* trigonal Ni-In compound Ni2In3 (P-3m1, #164): SCAN density of states within about 0.2 eV of the Fermi level 0.300 states/eV per atom
* tetragonal Sr-In-Ga compound Sr5In4Ga (P4/mmm, #123): r2SCAN shear modulus 20.1 GPa, Young's modulus 49.6 GPa, Poisson ratio 0.24, density 4.94 g/cm³, hydrostatic bulk modulus 31.4 GPa, universal anisotropy index 1.9
* rhombohedral As2In5P2Sb (R3m, #160): PET-MAD-S 1.6 (machine-learned potential) lowest optical phonon at the zone centre (negative if imaginary) 30.47 cm⁻¹
* rhombohedral copper tin antimonide (Cu2SnSb) (R3m, #160), lattice fixed to that of Au2SnSb: MS1 (remark: doubtful: a control may not isolate what it is meant to, or may not be quite as described) density of states within about 0.2 eV of the Fermi level 0.469 states/eV per atom, mean Fermi velocity 6.768 10⁵ m/s
* melt-quenched amorphous Nb–W–Ti–Si–O (14.7 at.% Nb, 6.3 at.% W, 5.8 at.% Ti, 2 at.% Si and 71.2 at.% O): r2SCAN+rVV10 (remark: a learned potential made the glass) harmonic heat capacity (100 K) 0.189 J/(g K), harmonic heat capacity (150 K) 0.282 J/(g K), harmonic heat capacity (200 K) 0.354 J/(g K), harmonic heat capacity (250 K) 0.408 J/(g K), harmonic heat capacity (300 K) 0.450 J/(g K), harmonic heat capacity (400 K) 0.506 J/(g K)
* monoclinic Bi7F11O5 (C2, #5): HSE06 computed least direct gap 5.31 eV, computed band gap with spin-orbit coupling 4.70 eV, computed least direct gap with spin-orbit coupling 4.75 eV; vs expt.: band gap = 4.05 eV (UV-vis diffuse reflectance)
* tetragonal calcium gallium nitride (CaGaN) (P4/nmm, #129): r2SCAN, from the Fermi surface mean plasma frequency 4.23 eV
* tetragonal calcium platinum arsenide (CaPt3As) (I4mm, #107): r2SCAN width of hyperbolic range 0.00 eV, mean interband ε2 from 800 to 2500 nm 35
* 2D heterostructure BiOI/Mo0.5W0.5Se2: r2SCAN+rVV10 with HSE06 band edges (remark: this method failed a lab check: barrier for holes) hole barrier from the lower sheet into the upper 1.373 eV
* orthorhombic cesium palladium antimonide (Cs2PdSb2) (Cmcm, #63), 121Sb nuclear gamma resonance (NGR) spectrum: r2SCAN+rVV10 isomer shift against InSb (Sb) 0.02 mm/s, quadrupole coupling (Sb) -9.88 mm/s, field gradient Vzz (Sb) 22.5 ×10²¹ V/m², field gradient's asymmetry (Sb) 0.08
* tetragonal yttrium ruthenium platinum silicide (YRuPtSi2) (I-4m2, #119): r2SCAN (remark: metallic, and in good metals electrons carry most of the heat) bulk over shear modulus 1.67, longitudinal sound speed 5.89 km/s, transverse sound speed 3.40 km/s, mean sound speed 3.77 km/s, Debye temperature 441 K, minimum lattice thermal conductivity 1.1 W/(m K)
* orthorhombic Hf-Pd-Ga compound HfPdGa2 (Cmcm, #63): r2SCAN interband ε2 (0.5 eV) 18, interband ε2 (0.75 eV) 18, interband ε2 (1 eV) 20, interband ε2 (1.25 eV) 32, interband ε2 (1.5 eV) 29, interband ε2 (2 eV) 22
* monoclinic Y-Pd-Sn compound Y2PdSn (P2_1/m, #11): r2SCAN mean Bader basin volume (Y) 17.2 Å³, mean Bader basin volume (Pd) 30.6 Å³, mean Bader basin volume (Sn) 36.3 Å³
* ZrTa3C4 (Pm-3m): r2SCAN plasma energy 7.3 eV, root mean square Fermi speed 0.91 ×10⁶ m/s, states of both spins at Fermi level 0.29 per eV per atom, electron phonon coupling lambda 0.84, transport electron phonon coupling 1.13, phonon energy below which half of the transport coupling lies 14 meV
* monoclinic C3Cl5Y6 (C2/m, #12): r2SCAN mean Bader basin volume (Y) 14.6 Å³, mean Bader basin volume (C) 21.0 Å³, mean Bader basin volume (Cl) 29.2 Å³
* tetragonal barium tin oxide (Ba3SnO5) (I4/mcm, #140): r2SCAN shifted to the HSE06 gap onset of direct absorption at 1 per μm 4.03 eV, computed onset above band gap 1.13 eV, onset of direct absorption at 10 per μm 5.38 eV, direct absorption at 589 nm 0.00 per μm, efficiency of an ideal solar cell 0.5 μm thick by direct absorption 1.1 %
* LiBeN (P21/c), interstitial N: r2SCAN with HSE06 band edges emission width at 300 K (hole capture at charge -1) 0.65 eV
* monoclinic calcium europium ruthenium oxide (Ca2EuRuO6) (Pc, #7): r2SCAN magnetic moment 0.0 μB per atom
* monoclinic PdSe3Si (C2/m, #12), under uniaxial strain of -2% in the [100] direction: rev-vdW-DF2 electron effective mass 0.32 electron masses
* Zr3FeCu (C2/m): r2SCAN shortest distance between two atoms 2.296 Å
* orthorhombic O3Te (Pnma, #62): r2SCAN rms displacement along one axis at 298 K (Te) 0.048 Å, rms displacement along one axis at 298 K (O) 0.075 Å
* trigonal AsBaBiO6 (P312, #149): r2SCAN shifted to the HSE06 gap refractive index at long wavelengths 1.94, electronic permittivity 3.77, refractive index at 589 nm 2.00, birefringence at long wavelengths 0.117, birefringence at 589 nm 0.142, Abbe number 19
* tetragonal magnesium mercury cadmium sulfide (Mg2HgCdS4) (I-42m, #121), Al_Mg: HSE06 transition level above valence band (+1/0) 2.55 eV, transition level below conduction band (+1/0) 0.04 eV
* cubic copper vanadium sulfide (CuV4S8) (F-43m, #216): r2SCAN log moment slope with log volume 0.80, hydrostatic bulk modulus 78.3 GPa
* rhombohedral La-Mn-Co compound LaMnCo2 (R-3m, #166): r2SCAN with spin–orbit coupling orbital moments (spins along c, Co) 0.074 μB, orbital moments (spins along a, Co) 0.073 μB
* PbPdUO6 (P-31c): r2SCAN formation energy -1.9 eV per atom
* orthorhombic Sc-Co compound Sc3Co (Pnma, #62): r2SCAN permittivity at 633 nm (ε1) 0.53, permittivity at 633 nm (ε2) 23
* trigonal potassium strontium scandium chloride (KSrScCl6) (P-31c, #163): r2SCAN+rVV10 electron mass (in the ab plane) 28 m_e
* interface of KTa0.75Nb0.25O3 with PbZr0.5Ti0.5O3 (substrate: NdScO3(001)): a dielectric-dependent hybrid with spin–orbit coupling hole barrier from the first layer into the second -0.858 eV, computed first layer's gap 3.395 eV, computed second layer's gap 3.148 eV
* CaGaF5 (C2/c): r2SCAN electron Frohlich coupling 4.13, electron polaron binding 232 meV, electron polaron mass 1.6 m_e, hole Frohlich coupling 13.3, mean longitudinal polar phonon 53 meV
* monoclinic AgAuK2P2Rb2 (Pm, #6): HSE06 volume 30 Å³ per atom
* hexagonal Gd-Mg-Ga compound GdMgGa (P-62m, #189): r2SCAN quadrupole coupling size (Mg) 1.88 MHz, highest NQR line (Mg) 0.528 MHz